Compound & Space group & System & Method & Remark & Result & measured \\
\hline
Rb$_4$PuO$_4$ & C2/m & - & r2SCAN+rVV10 & - & computed E$_g$ (with SOC) 0.00 eV & - \\
Ho(OH)$_2$Cl & P2$_1$/m & - & r²SCAN & - & hole effective mass in the Fröhlich model 1.7 m0; electron Fröhlich mass 0.99 m0 & - \\
Mo2RhPt & Pmm2 & - & r²SCAN & - & volume-normalised absorption cross-section of a small spherical particle in water over 400–700 nm 6.8 μm²/μm³; volume-normalised absorption cross-section of a small spherical particle in water over 700–1350 nm 3.7 μm²/μm³ & - \\
gurimite (barium orthovanadate) & - & neutral vanadium vacancy, V-rich & r²SCAN & - & energy of formation 13.29 eV & - \\
K5BrO6 & C2/m & - & r²SCAN & - & electron band mass 0.67 m0 & - \\
SrGe4O9 & P321 & at 600 K & r²SCAN & - & median v$_g$ (heat carriers, highest-κ direction) 1.7 km/s; median heat-carrier lifetime in the most thermally conductive direction 0.78 ps & - \\
Rh$_4$Pt$_4$Sn & I4/mmm & - & r²SCAN & - & mean imaginary part of the interband dielectric function from 800 to 2500 nm 61 & - \\
α-nickel molybdate & - & - & PBEsol+DMFT & - & long-time d-shell moment in the paramagnet (maximum over sites) 1.843 μ_B; maximum instantaneous local moment of a d shell 1.894 μ_B & - \\
Zn2Cr3O8 & P63mc & - & r2SCAN+U & - & energy above hull (E$_{hull}$) 71 meV atom⁻¹; theoretical density 5.10 g/cm³ & - \\
cuprite cuprous oxide (110) deposited on B1 magnesium oxide (100) & - & - & r2SCAN+rVV10 & - & work of separation (WoS) 0.930 J m⁻²; minimum interfacial distance 2.03 Å; interface dipole 0.733 eV & - \\
Sr$_2$Pt$_2$Ga & Immm & - & r²SCAN & - & plasma frequency ω$_p$ 3.92 eV; rms band velocity at the Fermi level 5.95 ×10⁵ m/s; ρ$_0$ × λ 21.7 ×10⁻¹⁶ Ω m²; lowest free-carrier plasma energy 2.01 eV; ω$_p$,max 5.62 eV; ρλ along the most favorable axis 11.9 ×10⁻¹⁶ Ω m² & - \\
BaPd$_2$Sb$_2$ & I4/mmm & - & r²SCAN & - & a-axis lattice constant 4.739 Å; unit cell dimension c 11.13 Å; theoretical density 7.891 g/cm³; mean nearest-neighbour distance 2.883 Å; shortest Pd–X distance (X in the first shell) 2.691 Å; maximum first-shell bond length around palladium 2.691 Å & a = 4.725, c = 10.772 Å (ThCr2Si2 type) \\
SnO2 & P6222 & - & HSE06 & - & cell volume per atom 22.7 A^3/atom & SnO2 (P42/mnm): volume 11.97 Å³/atom (diffraction) \\
Sc$_3$RhC$_4$ & C2/m & - & r²SCAN & - & shear modulus 126 GPa; E-modulus 309 GPa & - \\
Ba$_4$PtTi$_2$O$_{10}$ & Cmce & Pt-on-Ti antisite, in the growth limit that most favours this defect & r2SCAN with HSE06 band edges & further charges may be stable & formation energy for E$_F$ in the middle of the band gap 0.00 eV & - \\
TlTaS$_3$ & Pnma & - & HSE06 & - & computed E$_g$ 1.10 eV & band gap 0.78 eV (chain structure of edge-sharing double octahedra, powder, optical measurement) \\
Sn4PbGeSi2 & Cm & +3% biaxial strain in the (001) plane & r²SCAN & - & near-Fermi-level density of states (DOS, window half-width ≈ 0.2 eV) 0.114 states/eV per atom; E(ε) − E(0) 14.37 meV atom⁻¹; mean in-plane stress σ$_∥$ (positive = tensile) 2.445 GPa & - \\
CaYMg$_{17}$ & R3m & - & r²SCAN & - & maximum ρλ over the transport axes 23.9 ×10⁻¹⁶ Ω m² & - \\
AgCu$_2$PS$_4$ & Pmn2$_1$ & Cu-site vanadium, in the growth limit that most favours this defect & r2SCAN with HSE06 band edges & - & formation energy for E$_F$ in the middle of the band gap 2.58 eV & - \\
A-type yttrium oxide & - & P = 8 GPa & HSE06 & - & computed E$_g$ 5.86 eV & Y2O3 (bixbyite, Ia-3) at ambient pressure: band gap 5.5 eV \\
MoFe$_3$ & Fm$\bar{3}$m & - & r²SCAN & - & μ_Mo -0.52 μ_B & - \\
hcp cobalt & - & substitutional Sc, 1 in every 36 substituted & PBEsol & - & substitutional energy 0.09 eV & - \\
La$_5$RuTe$_4$ & I4/m & - & r2SCAN+rVV10 & - & average Bader volume per La atom 24.5 Å³; average Bader volume per Ru atom 35.0 Å³; average Bader volume per Te atom 43.0 Å³ & - \\
Sc$_6$InBi & P4/mmm & - & r²SCAN & - & ε$_1$ at 633 nm 0.72; imaginary part of the dielectric function at 633 nm 15 & - \\
CrRu & Cmmm & - & r²SCAN & - & electric field gradient V$_{zz}$ at Cr -2.78 ×10²¹ V/m²; η of the EFG at Cr 0.24; absolute value of the nuclear quadrupole coupling constant of chromium 10.1 MHz; highest NQR transition frequency for Cr 5.08 MHz; electric field gradient V$_{zz}$ at Ru 2.15 ×10²¹ V/m²; η of the EFG at Ru 0.23 & - \\
La$_3$Ni$_4$Zn$_2$ & C2/m & - & r²SCAN & metallic, and in good metals electrons carry most of the heat & K/μ 3.38; longitudinal sound velocity v$_L$ 3.91 km/s; transverse speed of sound 1.80 km/s; average sound speed v$_{avg}$ 2.03 km/s; Debye temp. 225 K; minimal lattice thermal conductivity (k$_{min}$) 0.58 W/(m K) & - \\
clinopyroxene CaFeGe$_2$O$_6$ & - & - & r2SCAN+U & - & shear modulus 41.9 GPa; E-modulus 111 GPa; Poisson's ratio 0.33; theoretical density 4.60 g/cm³; bulk modulus 106 GPa; A$_U$ 0.81 & - \\
Zr$_2$Ru$_3$Sb$_2$ & R3m & - & r²SCAN & - & Sb 5p electron count per atom (filled states) 3.4; barycentre of the filled part of the Sb 5p band referenced to the valence band edge E$_v$ -4.33 eV & - \\
Li$_3$TlTiS$_4$ & P$\bar{4}$3m & S vacancy, in the growth limit that most favours this defect & r2SCAN+rVV10 with HSE06 band edges & further charges may be stable & formation energy for E$_F$ in the middle of the band gap 2.29 eV & - \\
Cd(NH$_3$)$_2$B$_6$O$_{10}$N$_2$H$_6$ & Fdd2 & - & r2SCAN+rVV10 & - & average Bader charge of Cd 1.34 e; average Bader charge of B 2.43 e; average Bader charge of O -1.62 e; average Bader charge of N -1.29 e; average Bader charge of H 0.45 e & - \\
ZrPtCuAl & F$\bar{4}$3m & - & r²SCAN & - & near-Fermi-level density of states (DOS, window half-width ≈ 0.2 eV) 0.340 states/eV per atom; mean Fermi velocity ⟨v$_F$⟩ 3.911 10⁵ m/s; Drude plasma energy ħω_p averaged over directions 2.839 eV; directionally averaged resistivity–mean free path product 24.58 10⁻¹⁶ Ω m² & - \\
Mn$_4$Co$_3$Rh & I4/mmm & - & r²SCAN & metallic, and in good metals electrons carry most of the heat & K/μ 1.90; longitudinal sound velocity v$_L$ 6.22 km/s; transverse speed of sound 3.46 km/s; average sound speed v$_{avg}$ 3.85 km/s; Debye temp. 499 K; minimal lattice thermal conductivity (k$_{min}$) 1.4 W/(m K) & - \\